DFT results

We ran DFT (r2SCAN) on PdPt7Bi2As2 [I4/mmm] and found that its bulk modulus is 142 GPa.
We ran MACE-MPA-0 (machine-learned potential) on LiSr2AgAs2 [P-6m2] and found that its lowest optical phonon at the zone centre (negative if imaginary) is 52.57 cm⁻¹.
When Fm-3m TiC(100) on P21/c NdCuS2(110) is calculated with r2SCAN+rVV10, the shortest distance across is 1.81 Å and the interface dipole is 0.459 eV.
We ran DFT (r2SCAN) on NaMnP [P4/nmm] and found that its quadrupole coupling size (Mn) is 20.4 MHz, its highest NQR line (Mn) is 6.12 MHz, its field gradient Vzz (P) is -0.81 ×10²¹ V/m² and its field gradient's asymmetry (P) is 0.00.
When CoAu2Zn5 [I4/mmm] is calculated with DFT (r2SCAN), the net magnetic moment is 0.00 μB per atom.
We ran DFT (r2SCAN) on CsC4O2N2H3S [C2/m] and found that its strongest Raman line is 92 cm-1, its strongest Raman line percent of area is 15, its strongest Raman line efficiency is 150 ×10⁻⁹ per cm per sr, its total Raman efficiency is 1000 ×10⁻⁹ per cm per sr and its mean electronic permittivity is 2.95.
When CsMgSb [P4/nmm] is calculated with hybrid DFT (HSE06), the calculated band gap is 1.35 eV.
We ran hybrid DFT (HSE06) on Pt_Au at the Au(001)/β-Ga2O3(100) interface (2.83×10¹⁴ atoms/cm²) (remark: an idealized interface; the same calculation in r2SCAN failed its lab check on Si and Ge) and found that its energy relative to the main interface site (in place of Au, in the second atomic layer of Au) is 0.00 eV and its energy relative to the main interface site (in place of Au, in the interior of Au) is -0.07 eV.
When β-indium monoselenide [P6_3/mmc] (at p = 2 GPa) is calculated with evGW0@PBEsol, the calculated band gap is 1.23 eV. In the lab, InSe (P63/mmc) at ambient pressure shows a band gap of 1.34 eV (single crystal, 17 K, optical absorption edge).
When V8Fe [I4/mmm] is calculated with DFT (r2SCAN), the electrons per atom (filled shells, V 3d) is 4.0, the band centre from the Fermi level (filled shells, V 3d) is -1.45 eV, the electrons per atom (filled shells, Fe 3d) is 6.8 and the band centre from the Fermi level (filled shells, Fe 3d) is -2.23 eV.
When AcIrSbO [P4/nmm] is calculated with DFT (r2SCAN), the interband ε2 (0.5 eV) is 2.7, the interband ε2 (0.75 eV) is 4.1, the interband ε2 (1 eV) is 5.3, the interband ε2 (1.25 eV) is 10, the interband ε2 (1.5 eV) is 6.8 and the interband ε2 (2 eV) is 10.
We ran PET-OMat-S+D3(BJ) (machine-learned potential) on PbI4 (lead(IV) iodide) [I-42m] and found that its volume is 43.5 Å³ per atom.
When AgFeF5 [C2/c] is calculated with r2SCAN+U, the density is 4.26 g/cm³.
When monoclinic silver carbonate is calculated with r2SCAN + spin-orbit coupling (remark: The undoped crystal's own electrons and holes change the coefficient by 10 μV/K or more up to 10¹⁸ per cm³ at 600 K and up to 10¹⁹ at 900 K, and the second set's often at heavier doping and lower temperature too. Those values hang on the gap, and on giving electrons and holes the same relaxation time. r2SCAN usually makes a gap too narrow. HSE06 gives these bands a gap of 1.87 eV), the undoped Seebeck coefficient (best conducting, 600 K) is -243 μV/K, the undoped Seebeck coefficient (best conducting, 900 K) is -166 μV/K, the undoped Seebeck coefficient (second, 600 K) is 139 μV/K and the undoped Seebeck coefficient (second, 900 K) is 101 μV/K.
We ran PET-MAD-S 1.6 (machine-learned potential) on zincblende gallium nitride ((110)-plane biaxial strain: -2%) and found that its energy relative to the unstrained cell is 12.05 meV/atom and its mean in-plane stress, positive in tension is -8.690 GPa.
When ZrNiRhAu [Pmmm] is calculated with DFT (r2SCAN), the interband ε2 (3 eV) is 30 and the interband ε2 (5 eV) is 6.8.
We ran r2SCAN+rVV10 with HSE06 band edges on Pm-3m CsBr(110) on P21/c As2Se3(010) and found that its valence offset (film less substrate) is -0.864 eV and its conduction offset (film less substrate) is 2.74 eV.
When Sn2GeSi [P3m1] is calculated with r2SCAN+rVV10 (remark: doubtful: it includes the strain energy of another functional's geometry), the formation energy is 0.14 eV per atom.
We ran DFT (PBEsol) on GaBNP [P3m1] and found that its lowest optical phonon at the zone centre (negative if imaginary) is 155.5 cm⁻¹, its mean lattice thermal conductivity at 300 K is 136.7 W/(m K), its lattice thermal conductivity across the c axis at 300 K is 158.5 W/(m K), its lattice thermal conductivity along the c axis at 300 K is 93.24 W/(m K) and its mean lattice thermal conductivity at 300 K with a single isotope of each element is 145.4 W/(m K).
When MgNb2Ni3 [P4/mmm] (+1.6% biaxial strain in the (001) plane) is calculated with hybrid DFT (HSE06), the volume is 14.0 Å³ per atom.
We ran DFT (r2SCAN) on Y5In2Bi [I4/mcm] and found that its resistivity times mean free path along worst axis is 45.9 ×10⁻¹⁶ Ω m² and its spin polarisation of current is 45 %.
We ran hybrid DFT (HSE06) on MgRu2O6 [P4_2/mnm] and found that its calculated least direct gap is 1.45 eV.
We ran DFT (r2SCAN) on Ti3CrCo2 [Cmmm] and found that its net magnetic moment is 0.36 μB per atom.
When kyawthuite (bismuth antimonate) is calculated with DFT (r2SCAN), the mean Bader basin volume (Bi) is 17.9 Å³, the mean Bader basin volume (Sb) is 9.4 Å³ and the mean Bader basin volume (O) is 13.4 Å³.
We ran r2SCAN+rVV10 on ZnAl2Te2Se2 [P1] and found that its elastic constant (C11) is 59.5 GPa, its elastic constant (C12) is 29.6 GPa, its elastic constant (C13) is 33.4 GPa, its elastic constant (C22) is 61.5 GPa, its elastic constant (C23) is 32.5 GPa and its elastic constant (C33) is 64.7 GPa.
When interstitial Te (Te_i) in altaite (lead telluride) (at the chemical potential limit most favorable to the defect) is calculated with r2SCAN+rVV10 with HSE06 band edges (remark: further charges may be stable), the formation energy with Fermi level at valence band top (charge 0) is 2.23 eV and the formation energy with Fermi level at valence band top (charge -2) is 4.69 eV.
When SrF2(111) on a tetragonal ZrO2(101) substrate is calculated with r2SCAN+rVV10, the work of separation is 0.989 J/m², the shortest distance across is 2.11 Å and the interface dipole is -1.29 eV.
We ran hybrid DFT (HSE06) on a N-on-O substitution (N_O) in La3AlO6 [Cmc2_1] (Wyckoff site 4a, x = 0, y = 0.45, z = 0.69) (remark: further charges may be stable) and found that its transition level above valence band (0/-1) is 2.46 eV and its transition level below conduction band (0/-1) is 3.34 eV.
We ran DFT (r2SCAN) on Eu2SiS4 (europium thiosilicate) [P2_1] and found that its energy above hull is 0.0 meV/atom, its cohesive energy is 4.75 eV/atom and its density is 4.58 g/cm³. As measured, Eu2SiS4 (monoclinic, P21/m) has a density of 4.563 g/cm³ (100 K, calculated from X-ray cell).
We ran r2SCAN + spin-orbit coupling on TlPbRhF6 [P-31c] and found that its valence spin splitting is 0.00 meV, its valence spin splitting coefficient α is 0.00 eV Å, its conduction spin splitting is 0.00 meV and its conduction spin splitting coefficient α is 0.00 eV Å.
When Y12Cu6Al [Im-3] is calculated with DFT (r2SCAN), the formation energy is -0.20 eV per atom.
When Si on Be's site in MgBeSi2P4 [I-4] (in the growth that favours it most) is calculated with r2SCAN with HSE06 band edges (remark: further charges may be stable), the formation energy with Fermi level in mid gap is 0.19 eV.